Calculated properties

Calculations on MoNb5N6 (#187) with HSE yield a calculated VBM–CBM gap of 0.00 eV.
With r2SCAN with HSE06 band edges, we obtain for a lithium-on-niobium antisite (Li_Nb) in ordered LiTa0.25Nb0.75O3 (#146) (site 3a at 0 0 0.11) (remark: further charges may be stable) an ε(1+/0) − E_v of 1.82 eV, an E_c − ε(1+/0) of 3.22 eV, an ε(0/4-) − E_v of 2.02 eV and an E_c − ε(0/4-) of 3.01 eV.
With r²SCAN, we obtain for Ti5Mn4Cu (#123) a crystal density of 6.32 g/cm3.
Calculations on Cd2Zn5Fe2S10 (#4) with r2SCAN+rVV10 yield a magnetic moment per atom of 0.00 μ_B/atom.
With RPBE, we obtain for α-beryllium chloride (#72) (remark: it relaxed far from the starting structure) a lattice parameter a of 6.526 Å, a b of 11.830 Å and a cell parameter along the c axis of 5.312 Å. When it is measured, a = 5.285, b = 9.807, c = 5.227 Å (diffraction, on the paper's own axes).
With r2SCAN, calibrated, we obtain for FeCo3B4 (#6) (element: Fe) a ⁵⁷Fe isomer shift of 0.24 mm/s.
Calculations on IrTaNbO7 (#9) with r2SCAN+rVV10 yield an enthalpy of formation of -2.37 eV atom⁻¹.
Calculations on gold substituting for palladium (Au_Pd) (site 3 of 4) in Nb2PtPd9 (#123) (1 in 18) with r²SCAN yield a density of electronic states g(E) within roughly 0.4 eV on either side of the Fermi level of 0.561 states/eV per atom.